[HSE06] ZnAs2 in P4_12_12: computed band gap = 1.73 eV; vs observed: ZnAs2 (P21/c): band gap = 1.05 eV (a direct gap, at an unstated temperature, from exciton absorption spectra)